| compound | space group | system | method | computed energy band gap [eV] | measured |
|---|---|---|---|---|---|
| Mo3Ru5 | No. 187 | (11-20) surface plane, 5.5 Å slab | HISS | 0.00 | - |
| Cu4Sb | I4/m | - | DFT (r2SCAN) | 0.00 | - |
| B2 GaRu | - | (001)-plane biaxial strain: -0.75% | hybrid DFT (HSE06) | 0.00 | - |
| Au4Ti | No. 87 | under uniaxial strain of +3% in the [110] direction, other dimensions fixed | HSE12 | 0.00 | - |
| Ba2IN | No. 166 | - | hybrid DFT (HSE06) | 1.98 | - |
| SiGe | P-6m2 | - | GW (G0W0@r2SCAN) | 1.05 | Si0.5Ge0.5 (alloy, amorphous): optical gap 1.45 eV (film, hydrogenated a-Si,Ge:H, about 50 at.% Ge, glow discharge, Tauc plot) |
| Sn4Ti6Zr | No. 166 | (0001)-plane biaxial strain: +1% | MS1 | 0.00 | - |
| Cs2CuMnS4 | Fddd | - | r2SCAN+rVV10 | 0.40 | - |
| NiPd2Te4 | C2/m | - | hybrid DFT (HSE06) | 0.00 | - |
| HfNbO6Y | No. 163 | - | DFT-PBEsol | 3.67 | - |
| AgAlCo2 | No. 156 | (11-20) surface plane, 8.1 Å slab | r2SCAN+rVV10 | 0.00 | - |
| Na2BiSbSe4 | P21/c | - | G0W0 with spin-orbit coupling | 1.42 | - |
| GeO2 | C2/m | +1% uniaxial strain along [001] | DFT-PBEsol | 3.51 | unstrained GeO2 (rutile, P42/mnm): band gap 4.68 eV (10 K, optical absorption) |
| GeO7W2 | No. 2 | - | r2SCAN+U+rVV10 | 0.41 | - |
| copper metavanadate (CuV2O6) | No. 2 | -1% strain applied along the [001] axis | SCAN+rVV10 | 1.72 | - |
| Cu2LaLuO2Se2 | No. 99 | (100)-plane biaxial strain: -1% | DFT (r2SCAN) | 1.49 | - |